DFT results

1. Fe15 Mn1 (Pm3̄m): r²SCAN rigidity modulus 71.7 GPa, modulus of elasticity in tension 188 GPa, Poisson's ratio ν 0.31, volumetric mass density 7.87 g/cc, bulk modulus (K) 163 GPa, elastic anisotropy (universal index) 1.3
2. β-KrF₂ (P4₂/mnm), pressure: 4 GPa: HSE06+D3 (remark: without LO-TO splitting) highest-frequency Γ mode without LO–TO splitting 562 cm⁻¹
3. Pd2AgSn (P4/mmm): MACE-MPA-0 (machine-learned potential) Hill-averaged shear modulus G_H 34.83 GPa, isotropic Young's modulus in the Voigt–Reuss–Hill (VRH) scheme 94.17 GPa, elastic tensor component C11 144.6 GPa, elastic tensor component C12 96.64 GPa, elastic tensor component C13 84.75 GPa, elastic tensor component C33 134.2 GPa
4. LiTaS3 (Pnma), +2% biaxial strain in the (010) plane: HSE theoretical smallest direct gap 1.539 eV
5. As1 Ni1 P1 Zr2 (P6₃/mmc): r²SCAN temperature coefficient of resistivity at 300 K 0.37 % per K, resistivity ρ at T = 77 K 6.3 micro-ohm cm, 8 nm wire resistivity at 300 K along the best of three axes 81 micro-ohm cm, electronic mean free path λ at T = 300 K weighted by contribution to the current 11 nm, Drude momentum relaxation time at 300 K 21 fs, electronic thermal conductivity κ_e at 300 K estimated using the Wiedemann-Franz law 17 W/(m·K)
6. double perovskite Sr₂MgWO₆ (I4/m): HSE theoretical VBM–CBM gap 4.48 eV [experiment: band gap 3.6 eV (powder, diffuse reflectance)]
7. Al1 Ca3 Zn3 (C2/m): r²SCAN closest Zn–Al contact distance 2.58 Å, d_NN(Zn–Zn) 2.58 Å, closest Ca–Zn contact distance 3.10 Å
8. C₁₁H₁₃N₃O₃ (P1̄): r2SCAN+rVV10 n(N 2p) per atom summed over filled states 3.1, normalized first moment of the occupied N 2p projected density of states about the VBM -4.14 eV
9. Hf1 Pd2 Si1 (Cmcm): r²SCAN (remark: metallic, and in good metals electrons carry most of the heat) B/G 2.55, longitudinal sound velocity 5.08 km s⁻¹, speed of sound (transverse waves) 2.58 km s⁻¹, mean sound speed 2.89 km s⁻¹, Debye temp. 343 K, κ_ph,min 0.90 W/(m·K)
10. Bi1 Zr8 (I4/mmm), neutral interstitial Bi (Biᵢ), 27-atom supercell: HSE electronic DOS in a window of about ±0.4 eV centered on the Fermi energy 0.796 states/eV per atom
11. Ti3RuPd4 (P4/mmm): r²SCAN closest Ti–Pd contact distance 2.61 Å, closest Ti–Ru contact distance 2.72 Å
12. Cd1 Cs3 F9 Hg2 (P3̄m1): r²SCAN theoretical VBM–CBM gap 1.96 eV
13. CrB-type VB (Cmcm): r²SCAN C44 227 GPa, C55 298 GPa, C66 224 GPa
14. CaBiO3 (R3): r²SCAN frequency of the most intense Raman mode 590 cm⁻¹, area % of the strongest Raman peak 33, Raman scattering efficiency of the most intense mode 710 ×10⁻⁹ per cm per sr, Raman efficiency summed over all modes 2200 ×10⁻⁹ per cm per sr, mean optical dielectric constant 4.69
15. Ag2 Cd1 S2 Se2 Si1 (C2), p-type carriers: HSE06 + SOC Seebeck coefficient at 300 K and a carrier concentration of 1e+18 cm⁻³ 569 uV/K, Seebeck coefficient at 300 K and a carrier concentration of 1e+19 cm⁻³ 372 uV/K, Seebeck coefficient at 300 K and a carrier concentration of 1e+20 cm⁻³ 184 uV/K, Seebeck coefficient at 300 K and a carrier concentration of 1e+21 cm⁻³ 61 uV/K
16. Fe4Zn (I4/m): r²SCAN V_zz at the Fe nucleus 3.79 ×10²¹ V/m², EFG asymmetry (Fe) 0.45, V_zz at the Zn nucleus 1.36 ×10²¹ V/m², EFG asymmetry (Zn) 0.00, Zn NQCC (absolute value) 4.02 MHz, frequency of the uppermost Zn NQR line 1.21 MHz
17. K2 O12 P4 Sr1 (I4̄), Ba substitutional on K (Ba_K), in the growth limit that most favours this defect: r2SCAN with HSE06 band edges defect formation energy at the valence band maximum (q = +1) -3.51 eV, defect formation energy at the valence band maximum (q = -1) 7.94 eV
18. WBe22 (Fd-3m): r²SCAN d_NN(Be–Be) 2.05 Å, closest W–Be contact distance 2.50 Å
19. Pd12 Si6 Sr1 (R3̄m): r²SCAN V_zz at the Sr nucleus -3.46 ×10²¹ V/m², EFG asymmetry (Sr) 0.00, Sr NQCC (absolute value) 25.5 MHz, frequency of the uppermost Sr NQR line 4.25 MHz, V_zz at the Si nucleus 2.20 ×10²¹ V/m², EFG asymmetry (Si) 0.61
20. B3 Cu1 K1 Se1 (I4/mmm): r²SCAN atomic volume 14.0 Å3/atom
21. Hf3 P4 Ru4 (Immm), 99Ru Mössbauer spectroscopy: r²SCAN Ru Mössbauer shift δ (w.r.t. Ru metal) -0.42 mm/s, Ru quadrupole coupling constant 0.07 mm/s, V_zz at the Ru nucleus 0.87 ×10²¹ V/m², EFG asymmetry (Ru) 0.66
22. Ga2 Rh1 Zr1 (Cmcm): r²SCAN V_zz at the Zr nucleus -5.04 ×10²¹ V/m², EFG asymmetry (Zr) 0.31, Zr NQCC (absolute value) 21.4 MHz, frequency of the uppermost Zr NQR line 6.31 MHz, V_zz at the Rh nucleus 5.79 ×10²¹ V/m², EFG asymmetry (Rh) 0.24
23. Bi1 K2 La1 O4 (P2/m): r²SCAN V_zz at the La nucleus 17.8 ×10²¹ V/m², EFG asymmetry (La) 0.15, La NQCC (absolute value) 88.6 MHz, frequency of the uppermost La NQR line 18.9 MHz, V_zz at the Bi nucleus 7.41 ×10²¹ V/m², EFG asymmetry (Bi) 0.59
24. Cd3 Mg1 S1 Se3 (R3m): PET-OMat-S (machine-learned potential) lowest zone-centre optic mode frequency (negative when imaginary) 29.97 cm⁻¹